Computed values

DFT-r2SCAN gives AgTi<sub>3</sub>C in Pm-3m a formation energy relative to the convex hull of 35 meV atom⁻¹, an atomization energy per atom of 5.35 eV/atom, a density of states at the Fermi level of 0.45 per eV per atom, a γ<sub>band</sub> of 5.30 mJ/(mol K²) and a D<sub>calc</sub> of 5.97 g/cm3. PBEsol+DMFT gives Ru<sub>2</sub>VSi in Fm-3m (at 7.5 GPa) (remark: not the ground state) a γ<sub>el</sub> of 13.780 mJ/(mol K²). DFT-r2SCAN predicts that Sc<sub>3</sub>GeN in P4/mbm has a constant-volume heat capacity (Cv, 50 K) of 21.5 J/(mol K), a constant-volume heat capacity (Cv, 100 K) of 57.0 J/(mol K), a constant-volume heat capacity (Cv, 200 K) of 94.0 J/(mol K), a constant-volume heat capacity (Cv, 298 K) of 108.5 J/(mol K), a constant-volume heat capacity (Cv, 600 K) of 120.0 J/(mol K) and a constant-volume heat capacity (Cv, 1000 K) of 123.0 J/(mol K). DFT-r2SCAN gives Zn<sub>4</sub>Pt<sub>4</sub>Ba<sub>3</sub> in I-43m a formation energy relative to the convex hull of 36 meV atom⁻¹, an atomization energy per atom of 3.86 eV/atom, a density of states at the Fermi level of 0.29 per eV per atom, a γ<sub>band</sub> of 7.5 mJ/(mol K²), a D<sub>calc</sub> of 9.59 g/cm3 and a formation enthalpy with spin-orbit coupling of -0.657 eV/atom. DFT-r2SCAN predicts that GaY<sub>6</sub>S<sub>5</sub> in C2/m has a formation energy relative to the convex hull of 3 meV atom⁻¹, an atomization energy per atom of 5.57 eV/atom, a density of states at the Fermi level of 0.33 per eV per atom, a γ<sub>band</sub> of 9.2 mJ/(mol K²) and a D<sub>calc</sub> of 4.80 g/cm3. DFT-r2SCAN predicts that In<sub>3</sub>Pt<sub>12</sub>Mg in P4/mmm has a formation energy relative to the convex hull of 2 meV atom⁻¹, an atomization energy per atom of 5.30 eV/atom, a density of states at the Fermi level of 0.80 per eV per atom, a γ<sub>band</sub> of 30.2 mJ/(mol K²), a D<sub>calc</sub> of 17.66 g/cm3 and a formation enthalpy with spin-orbit coupling of -0.445 eV/atom. PET-MAD, harmonic, at constant volume, on a structure that the potential relaxed and DFT didn't gives Zr<sub>3</sub>ScN<sub>5</sub> in Cmcm a harmonic heat capacity at 298 K by a learned potential of 171.0 J/(mol K). PBEsol+DMFT gives Sc2TiN2 in R-3m (on the lattice of Sc2ZrN2) a γ<sub>el</sub> of 4.640 mJ/(mol K²). PBEsol+DMFT at 600 K with a fixed double counting predicts that In<sub>5</sub>Ni<sub>3</sub>Tm<sub>2</sub> in Cmc2<sub>1</sub> (remark: 4f levels left out) has a magnetic-ion character at the poorer band edge in DMFT, set to 0 if gapless or if a wide band determines the gap of 0.00 % and an electronic heat capacity coefficient by DMFT of 13.7 mJ/(mol K²). DFT-r2SCAN gives Ag<sub>4</sub>BaLi<sub>8</sub> in I4/mmm a formation energy relative to the convex hull of 18 meV atom⁻¹, an atomization energy per atom of 2.14 eV/atom, a density of states at the Fermi level of 0.37 per eV per atom, a γ<sub>band</sub> of 11.3 mJ/(mol K²) and a D<sub>calc</sub> of 3.96 g/cm3. DFT-r2SCAN gives calcium metaniobate (CaNb2O6) in Pbcn an average atomic volume at 300 K of 12.72 Å³/atom, a theoretical density at a temperature of 300 K of 4.67 g/cm3, a static-lattice bulk modulus of 100 GPa, a bulk modulus B at 0 K of 97 GPa, a bulk modulus B at 300 K of 95 GPa and a constant-pressure heat capacity at 300 K of 171.9 J/(mol K). In experiments on CaNb2O6 (Pbcn), the volume is 12.41 Å³/atom (diffraction), the density is 4.78 g/cm³ (orthorhombic, single crystal, X-ray density, X-ray diffraction) and the heat capacity is 171.8 J/(mol K) (298.15 K). r2SCAN+rVV10 gives AgBi5Se8 in F-43m a S<sub>vib</sub> at 50 K of 151 J/(mol K), a S<sub>vib</sub> at 100 K of 323 J/(mol K), a S<sub>vib</sub> at 200 K of 542 J/(mol K), a S<sub>vib</sub> at 298 K of 676 J/(mol K), a S<sub>vib</sub> at 600 K of 917 J/(mol K) and a S<sub>vib</sub> at 1000 K of 1095 J/(mol K). PBEsol+DMFT predicts that Ti<sub>3</sub>S in Cmcm has a γ<sub>el</sub> of 8.200 mJ/(mol K²). PBEsol, quasi-harmonic to first order, at constant pressure, with the electrons' part, if any predicts that Cd<sub>2</sub>Mg<sub>4</sub>YbDy in P-4m2 has a constant-pressure heat capacity at 300 K calculated with PBEsol of 200.0 J/(mol K). DFT-r2SCAN gives amorphous Co58B28W9Ta5 (remark: a learned potential made the glass) a lattice vibrational entropy at 300 K of 2.91 k_B per atom and an E<sub>ZPE</sub> of 53.2 meV atom⁻¹. PET-OMAD-S (machine-learned potential) gives BeS in P42/mnm a lowest q = 0 optical phonon frequency ν<sub>opt</sub> (minus sign if imaginary) of 70.39 cm^-1, a mean linear expansion coefficient α at 300 K of 6.765 ppm/°C, an overall Grueneisen parameter (T = 300 K) of 0.830, a heat capacity C<sub>p</sub> at 300 K of 36.86 J/(mol K) and an entropy at 298.15 K of 32.14 J/(mol K). As measured, BeS (F-43m) has a heat capacity of 34 J/(mol K) (298 K). As measured, BeS (cubic, F-43m) has a standard entropy of 34 J/(mol K). DFT-r2SCAN predicts that PdNiTe in Pnma has a formation energy relative to the convex hull of 28 meV atom⁻¹, an atomization energy per atom of 3.91 eV/atom, a density of states at the Fermi level of 0.48 per eV per atom, a γ<sub>band</sub> of 3.42 mJ/(mol K²), a D<sub>calc</sub> of 9.75 g/cm3 and a formation enthalpy with spin-orbit coupling of -0.226 eV/atom. r2SCAN+rVV10 predicts that monoclinic Cr<sub>3</sub>Te<sub>4</sub> has a S<sub>vib</sub> at 50 K of 34.3 J/(mol K), a S<sub>vib</sub> at 100 K of 100.8 J/(mol K), a S<sub>vib</sub> at 200 K of 201.6 J/(mol K), a S<sub>vib</sub> at 298 K of 266.7 J/(mol K), a S<sub>vib</sub> at 600 K of 386.4 J/(mol K) and a S<sub>vib</sub> at 1000 K of 474.6 J/(mol K). In the lab, Cr0.4286Te0.5714 (alloy, C2/m) shows a standard entropy of 41.87 J/(mol K) (298.15 K, heat capacity measured from 5 to 350 K). PBEsol+DMFT gives AlNbTi in P6<sub>3</sub>/mmc a γ<sub>el</sub> of 3.468 mJ/(mol K²). DFT-r2SCAN predicts that Sc3Fe2RhGe3 in Amm2 has a formation energy relative to the convex hull of 34 meV atom⁻¹, an atomization energy per atom of 4.99 eV/atom, a density of states at the Fermi level of 0.42 per eV per atom, a γ<sub>band</sub> of 8.82 mJ/(mol K²) and a D<sub>calc</sub> of 6.44 g/cm3. PBEsol+DMFT predicts that Fe<sub>2</sub>YGe<sub>2</sub> in I4/mmm has a γ<sub>el</sub> of 55.95 mJ/(mol K²). In the lab, it shows a Sommerfeld coefficient of 100 mJ/(mol K²) (roughly). a learned potential, harmonic, on a structure that the potential relaxed and DFT didn't predicts that L12 PbPt<sub>3</sub> has an upper-to-lower edge frequency ratio of the lowest phonon band gap (machine-learning potential, 1 if no gap) of 1, a zero-point vibrational energy (ZPVE) from a machine-learning interatomic potential of 18.6 meV atom⁻¹ and a vibrational entropy at 298 K by a learned potential of 181.2 J/(mol K). r2SCAN+rVV10 gives non-crystalline 51SiO<sub>2</sub>·49CaO (remark: a learned potential made the glass) a lattice vibrational entropy at 300 K of 2.07 k_B per atom and an E<sub>ZPE</sub> of 85.1 meV atom⁻¹. PBEsol+DMFT gives Nb<sub>2</sub>SiC in P6<sub>3</sub>/mmc a γ<sub>el</sub> of 3.228 mJ/(mol K²). DFT-r2SCAN gives Al<sub>2</sub>BiS<sub>4</sub> in P4/nnc a S<sub>vib</sub> at 50 K of 24.5 J/(mol K), a S<sub>vib</sub> at 100 K of 65.8 J/(mol K), a S<sub>vib</sub> at 200 K of 140.7 J/(mol K), a S<sub>vib</sub> at 298 K of 197.4 J/(mol K), a S<sub>vib</sub> at 600 K of 310.1 J/(mol K) and a S<sub>vib</sub> at 1000 K of 396.9 J/(mol K). PBEsol+DMFT predicts that ZnRhIrTa in Imm2 has a γ<sub>el</sub> of 2.724 mJ/(mol K²). DFT-r2SCAN predicts that beryllium telluride (BeTe) in P4<sub>2</sub>/mnm has a lowest q = 0 optical phonon frequency ν<sub>opt</sub> (minus sign if imaginary) of 23.94 cm^-1, a mean linear expansion coefficient α at 300 K of 7.026 ppm/°C, an overall Grueneisen parameter (T = 300 K) of 0.786, a heat capacity C<sub>p</sub> at 300 K of 42.04 J/(mol K) and an entropy at 298.15 K of 54.66 J/(mol K). When BeTe (zinc blende, F-43m) is measured, the linear thermal expansion coefficient is 7.66 10⁻⁶/K (300 K). DFT-r2SCAN gives ordered PdSn<sub>0.5</sub>Ge<sub>0.5</sub> in P2<sub>1</sub>/c a formation energy relative to the convex hull of 5 meV atom⁻¹, an atomization energy per atom of 4.29 eV/atom, a density of states at the Fermi level of 0.30 per eV per atom, a γ<sub>band</sub> of 1.42 mJ/(mol K²), a D<sub>calc</sub> of 9.43 g/cm3 and a formation enthalpy with spin-orbit coupling of -0.451 eV/atom. PBEsol+DMFT gives Cu<sub>6</sub>Ag<sub>6</sub>RuCo<sub>3</sub> in Pm a γ<sub>el</sub> of 145.09 mJ/(mol K²). PBEsol+DMFT gives Co<sub>3</sub>PdGeSi<sub>3</sub> in R3 a γ<sub>el</sub> of 10.384 mJ/(mol K²). PBEsol+DMFT gives the (110) surface of Fe<sub>2</sub>CrV in F-43m (6.0 Å film) a γ<sub>el</sub> of 64.32 mJ/(mol K²). DFT-r2SCAN predicts that FeNbSi in Cmcm has a formation energy relative to the convex hull of 56 meV atom⁻¹, an atomization energy per atom of 5.76 eV/atom, a density of states at the Fermi level of 0.47 per eV per atom, a γ<sub>band</sub> of 3.33 mJ/(mol K²) and a D<sub>calc</sub> of 7.03 g/cm3.